Computed values

Task: estimate the HSE06+BSE result for Mg₃ZnO₄ [No. 215] (at 8 GPa).
Answer: 589 nm refractive index with excitonic contributions included 1.863

Q: What does HSE06+BSE give for GaAl₂N₃ [No. 129] (at 20 GPa)?
A: The 589 nm refractive index with excitonic contributions included is 2.280.
When GaAl2N3 (alloy, P63mc) is measured, the refractive index is 2.174 (film, in the basal plane, prism coupling at 632.8 nm).

Q: What does HSE06+BSE give for SnF₂ [No. 129] (on the lattice of PbF2)?
A: The 589 nm refractive index with excitonic contributions included is 2.337.

Task: estimate the HSE06+BSE result for CaAl₂O₄ [No. 11] (-1.2% uniaxial strain along [100]).
Answer: 589 nm refractive index with excitonic contributions included 1.835
Measurements on unstrained CaAl2O4 (P21/c) find a refractive index of 1.643 (at 589 nm, single value).